Simulation summary

Calculations on In3GaAlN5 (space group R3m) with PBEsol yield a lowest Γ-point phonon frequency excluding acoustic modes (imaginary reported as negative) of 55.90 cm-1, an average lattice thermal conductivity at room temperature of 48.07 W/mK, a lattice contribution to the thermal conductivity normal to the c axis at room temperature of 58.26 W/mK and a κ<sub>l</sub>,avg (300 K, no isotope scattering) of 49.20 W/mK.

With r2SCAN with HSE06 band edges, we obtain for interstitial N in Hf2ON2 (space group P1) (remark: further charges may be stable) an acceptor level (0/-1) above E<sub>v</sub> of 1.61 eV and an acceptor level (0/-1) below E<sub>c</sub> of 1.55 eV.

With HSE06, we obtain for IrCo<sub>2</sub>NiSe<sub>8</sub> (space group P2/m) a theoretical VBM–CBM gap of 0.00 eV.

Calculations on scheelite-type strontium chromate (T/K = 300) with r2SCAN yield a frequency ω at which the normalized cumulative κ<sub>L</sub> of 100 nm grains reaches 50% of 77 cm-1 and a frequency ω at which the normalized cumulative κ<sub>L</sub> of 100 nm grains reaches 90% of 203 cm-1.

With DD-RSH-CAM, we obtain for a lanthanum self-interstitial (La<sub>i</sub>) in beta-WLa<sub>2</sub>O<sub>6</sub> a triple donor level (+3/+2) above E<sub>v</sub> of 3.92 eV and a triple donor level (+3/+2) below E<sub>c</sub> of 1.88 eV.

With vdW-DF2, we obtain for In<sub>4</sub>AgSbSe<sub>8</sub> (space group R3m) a D(E) averaged from about 0.4 eV below to about 0.4 eV above E<sub>F</sub> of 0.174 states/eV per atom.

With TPSS, we obtain for NbReS4 (space group R3m) a D(E) averaged from about 0.2 eV below to about 0.2 eV above E<sub>F</sub> of 0.634 states/eV per atom.

Calculations on IrFeZr<sub>4</sub> (space group I422) with r2SCAN yield a resistivity–mean free path product along the worst axis of 24.5 ×10⁻¹⁶ Ω m².

With RPBE, we obtain for the (111) surface of ZrZnGa2 (space group P4/mmm) an adsorption energy of intact H<sub>2</sub> (RPBE) of -0.27 eV.

With r2SCAN+D3(BJ)-ATM, we obtain for Ba2SrCl6 (space group P-62m) (+3% shear strain between [1-100] and [0001]) a static dielectric constant ε<sub>0</sub> of 9.2.

Calculations on Sn<sub>2</sub>InSr<sub>2</sub> (space group C2/m) with r2SCAN yield a density of states at the Fermi level of 0.27 per eV per atom.

Calculations on AmSb3O9 (space group Cmcm) with r2SCAN yield a magnetization of 0.41 T.

With r2SCAN+D3(BJ), we obtain for Sn<sub>4</sub>NbS<sub>6</sub>Se<sub>4</sub> (space group P3m1) (shear strain of +1.2% between the [11-20] and [1-100] directions) a D(E) averaged from about 0.4 eV below to about 0.4 eV above E<sub>F</sub> of 0.170 states/eV per atom, a total energy per atom referenced to zero strain of 0.519 meV per atom and a stress in shear of 0.591 GPa.

Experimentally, HfS2 (P-3m1) has a band gap of 1.7 eV. Calculations on hafnium disulfide (space group R-3m) with HSE06 yield a theoretical VBM–CBM gap of 1.71 eV.

With r2SCAN, we obtain for CaSbF<sub>5</sub> (space group C2/c) a hull distance of 164 meV per atom, an E<sub>coh</sub> of 4.36 eV atom⁻¹, a calculated density of 3.43 g/cm3 and a formation energy with SOC of -3.065 eV atom⁻¹.

Calculations on Cs<sub>2</sub>PtI<sub>6</sub>O<sub>18</sub> (space group R-3) with r2SCAN yield a r2SCAN-calculated gap in the absence of spin-orbit effects of 2.88 eV.

Calculations on BiSiSe<sub>3</sub> (space group R-3) with r2SCAN+rVV10 yield a CBM effective mass of 0.21 m_0.

With r2SCAN, we obtain for Sn2B2O5 (space group P1) an index of refraction (polarization at polar angle 78° from z, azimuth −163° from x) of 2.044, an index of refraction (polarization at polar angle 46° from z, azimuth 96° from x) of 2.071 and an index of refraction (polarization at polar angle 46° from z, azimuth −61° from x) of 2.097.

With r2SCAN, we obtain for AmCu<sub>3</sub>Te<sub>3</sub> (space group R-3) a resistivity–mean free path product along the worst axis of 41.7 ×10⁻¹⁶ Ω m² and a degree of spin polarization of the current of 50 %.

With r2SCAN, we obtain for VScB<sub>3</sub> (space group Cmcm) a formation energy of -0.81 eV atom⁻¹.

With r2SCAN+rVV10 shifted to the HSE06 gap, we obtain for C5H6AgN3O3 (space group No. 1) a direct-transition absorption onset at α = 1 × 10⁴ cm⁻¹ of 3.80 eV, a theoretical absorption edge offset above E<sub>g</sub> of 0.16 eV, a direct-transition absorption onset at α = 10 × 10⁴ cm⁻¹ of 4.20 eV, an optical absorption coefficient for vertical transitions at a wavelength of 589 nm of 0.00 per μm and an ideal solar cell efficiency for a 0.5 μm thick absorber with direct absorption only of 0.4 %.

Calculations on TiNi martensite (shear strain of +2.4% between the [100] and [010] directions) with HSE06 yield a lowest Γ-point phonon frequency excluding acoustic modes (imaginary reported as negative) of 162.3 cm-1.

Calculations on 119Sn Mössbauer spectroscopy of Sn<sub>2</sub>Ag<sub>3</sub>Ge<sub>3</sub>P<sub>6</sub> (space group I-43m) with r2SCAN yield an isomer shift (IS) at the Sn site relative to CaSnO<sub>3</sub> or SnO<sub>2</sub> of 2.50 mm/s, a Sn quadrupole splitting of 1.09 mm/s, an EFG V<sub>zz</sub> (Sn) of -13.2 ×10²¹ V/m² and a Sn-site field-gradient asymmetry parameter of 0.00.

Calculations on MnFe3B2 (space group Pmmn) with r2SCAN yield a maximum atomic magnetic moment μ<sub>max</sub> of 2.80 μB, a magnetization of 1.96 T, an absolute spin polarisation at the Fermi level of 2 % and an energy by which FM order is favored over the best competing order of 21 meV per magnetic atom.

Calculations on an iron-for-gallium substitution (FeGa) in GaBi<sub>3</sub>S<sub>6</sub> (space group Cmc2<sub>1</sub>) with HSE06 yield an acceptor level (0/-1) above E<sub>v</sub> of 1.26 eV and an acceptor level (0/-1) below E<sub>c</sub> of 0.88 eV.

With r2SCAN+DMFT at 600 K with no U on the anions, paramagnetic, from the conductivity under 0.5 eV, we obtain for TiLiO<sub>2</sub> (space group I4<sub>1</sub>/amd) (double counting: following, bands: r2scan, kelvin: 600, wavelength: 633) an effective plasma frequency ω<sub>p</sub> from the DMFT optical spectral weight below 0.5 eV of 3.82 eV.

With r2SCAN, we obtain for TiAsTe (space group Immm) a ratio of the second-largest to the largest principal plasma energy of 0.74, a fraction of incident solar radiation absorbed by a flat surface of 47 %, a visible light transmittance of a film 200 nm thick of 0.00 %, a quasi-static Q<sub>LSPR</sub> (−ε<sub>1</sub>/ε<sub>2</sub>) at 555 nm of 0.00, a power reflection coefficient at 555 nm of 49 % and a 555 nm reflectivity contrast between light polarizations of 7 points.

With r2SCAN+rVV10, we obtain for CsHgF<sub>3</sub>(100) on magnesium sulfide (100) a work of interfacial separation of 1.53 J/m², a shortest nearest-neighbor distance across the interface of 1.89 Å and an interface dipole Δ of -0.40 eV.

Calculations on Zr5Mn4Ga (space group Pmmm) with r2SCAN yield a NN Zr–Mn separation of 2.92 Å and a NN Zr–Ga separation of 2.94 Å.

Calculations on Rh<sub>9</sub>Nb<sub>2</sub>Sc (space group P4/mmm) with r2SCAN yield an average net Bader charge per Sc atom of 1.60 e, an average net Bader charge per Nb atom of 1.50 e and an average net Bader charge per Rh atom of -0.51 e.

Calculations on Pd<sub>2</sub>B (space group Pnnm) ([001] axis strained uniaxially by -1%) with HSEsol yield a D(E) averaged from about 0.2 eV below to about 0.2 eV above E<sub>F</sub> of 0.202 states/eV per atom, a total energy per atom referenced to zero strain of 0.566 meV per atom and a uniaxial stress (+ tensile, − compressive) of -1.831 GPa.

Calculations on CuMnScSi<sub>2</sub> (space group I-4m2) with r2SCAN yield an incompressibility of 113 GPa.